Computed values

Formula & Symmetry & Case & lab value & Functional & Remark & Result \\
\hline
Cu3Sn & P6_3/mmc & - & Cu3Sn (phase not stated): band gap 0 eV (a metal, no gap) & r²SCAN & - & computed E_gap 0.00 eV \\
Ta3Ga2N2 & P-6m2 & - & - & r²SCAN & - & net spin moment 0.00 μB/atom \\
TlSrSCl & R3m & - & - & r²SCAN + SOC & - & valence-band spin splitting Δv 0.00 meV; energy separation of the spin-split conduction bands 200 meV; k-linear conduction-band spin-splitting coefficient 0.63 eV Å \\
TaNb4Si3 & I4/mcm & - & - & r²SCAN & - & R(450 nm) 50 %; R(550 nm) 53 %; R(633 nm) 55 %; R(650 nm) 57 % \\
bixbyite In2O3 & - & Mo_In-Al_In complex & - & HSE & shallow levels aren't counted & highest stable charge state 3 e; minimum stable charge 1 e \\
Mg4TeSe3 & R3m & Al_Mg, 3a site at (0, 0, 0) & - & r²SCAN+rVV10 with HSE06 band edges & further charges may be stable & number of unpaired electrons per defect of charge +1 0.00; number of unpaired electrons per defect of charge 0 1 \\
Y7PtS5 & Cmcm & - & - & r²SCAN & - & Y 4d electron count per atom (filled states) 2.1; Pt 5d electron count per atom (filled states) 8.9; mean energy of the filled platinum 5d states measured from the Fermi level -3.43 eV; S 3p electron count per atom (filled states) 4.6; mean energy of the filled sulfur 3p states measured from the Fermi level -5.44 eV \\
Sr2Ga2Si & C2/m & - & - & r²SCAN & - & Sr 4d partial density of states at the Fermi level per eV per Sr atom 0.32; Ga 4s partial density of states at the Fermi level per eV per Ga atom 0.017; Ga 4p partial density of states at the Fermi level per eV per Ga atom 0.30; Si 3p partial density of states at the Fermi level per eV per Si atom 0.14 \\
K2SbO3F & I4mm & - & - & r²SCAN & - & lattice parameter a 3.933 Å; c 13.57 Å; D_calc 4.223 g cm⁻³; mean NN distance 2.174 Å \\
BaSn2S3 & C2/c & - & BaSn2S3 (P21/m): volume 26.70 Å³/atom (diffraction) & GGA-PBEsol & - & average volume per atom 30.5 Å³ per atom \\
CuAl2AsSe2 & I-4m2 & temp. 300 K & - & r²SCAN & - & median group velocity vg of the heat carriers in the direction of maximum thermal conductivity 2.1 km/s; median relaxation time of heat-carrying phonons along the highest-κ direction 28 ps \\
Co2Sn3 & P6_3/mmc & - & - & r²SCAN & - & smallest cobalt–cobalt separation d_min 2.34 Å; minimum Co–Sn interatomic distance 2.64 Å \\
Ca10Ti3O16 & R-3m & ISPIN = 1 & - & r²SCAN & - & average volume per atom 13.7 Å³ per atom \\
Pd3S2 & R32 & - & - & r²SCAN & - & average on-site force constant of Pd 130 N/m; average on-site force constant of S 119 N/m \\
BaAg4 & C2/m & neutral Ba vacancy, Ba-rich & - & r²SCAN & - & formation energy E_f 3.23 eV \\
Li6Ag5Zn & C2/m & - & - & r²SCAN & - & real part of the dielectric function at 633 nm -19; imaginary permittivity ε″ at 633 nm 6.7 \\
MgAgAu2 & I-4m2 & - & - & r²SCAN & - & real part of the dielectric function at 633 nm -17; imaginary permittivity ε″ at 633 nm 6.1 \\
CuAgHgSnS4 & I-4 & - & - & DFT-LDA & - & average volume per atom 21.7 Å³ per atom \\
KAg2YCl6 & R-3 & - & - & r²SCAN & - & low-frequency dielectric constant 6.6 \\
NaMg2AlTe4 & Pmn21 & - & - & r²SCAN+rVV10 & - & energy above the convex hull 18 meV/atom; cohesive energy of the solid 3.22 eV per atom; D_calc 3.74 g cm⁻³; ΔEf with SOC -0.893 eV per atom \\
Ba2Pt5Au5 & Pmmm & - & - & r²SCAN & - & minimum Pt–Au interatomic distance 2.76 Å; smallest gold–gold separation d_min 2.82 Å; minimum Ba–Au interatomic distance 3.20 Å \\
Ba2Sr8Ir & C2/m & - & - & r²SCAN & - & log-log slope of magnetic moment versus volume 0.06; bulk modulus (K) 10.4 GPa \\
CrRuFe2P4 & Pm & - & - & r²SCAN+SOC & - & mean density of states in a window of roughly ±0.2 eV centred on EF 0.291 states/eV per atom; largest atomic spin magnetic moment 1.479 μB; maximum absolute site-resolved orbital moment m_orb 0.013 μB \\
LaGe & Cmcm & - & - & r²SCAN & - & magnitude of the Ge quadrupole coupling constant 51.6 MHz; highest NQR transition frequency for Ge 8.45 MHz \\